Calculated properties

* NiCo3 in Pm-3n, double counting: fixed, bands: pbesol, kelvin: 600: PBEsol+DMFT at 600 K with a fixed double counting DMFT magnetic-ion character of the band-edge states (lesser of the two edge values, 0 if there is no gap or a broad band defines it) 0.00 %, average long-lived magnetic moment of the Co atoms from DMFT 1.01 μB
* GaInTl2Te4 in P42/mcm: DFT-HSE06 computed band gap 0.90 eV [experimental value: GaInTl2Te4 (alloy, I4/mcm): band gap 0.88 eV (photocurrent spectrum)]
* La2OS2 in Pnma, absolute temperature 300 K: DFT-r2SCAN wavenumber below which modes carry 50% of the heat in a polycrystal with 100 nm grains 58 cm⁻¹, wavenumber below which modes carry 90% of the heat in a polycrystal with 100 nm grains 151 cm⁻¹
* Y2IrGa in P21/m: DFT-r2SCAN interband ε2 at 3 eV 10, interband ε2 at 5 eV 6.5
* Cs2PbZn2Se4 in C2/m: r2SCAN+rVV10 electron mass 7° off the a-axis 0.20 m_e, conduction-band effective mass along b 0.99 m_e, conduction-band effective mass at 7° from the normal to the (001) plane 3.3 m_e
* CrPS3 in Pnma: r2SCAN+rVV10 average chromium spin moment with its induced spin polarisation included 3 μB
* AgNiTi4 in P4/mmm: r2SCAN+rVV10 cell volume per atom 15.6 Å³/atom
* C5H12N2O3 in P2/c: r2SCAN+rVV10 conduction-band effective mass 2.50 m_e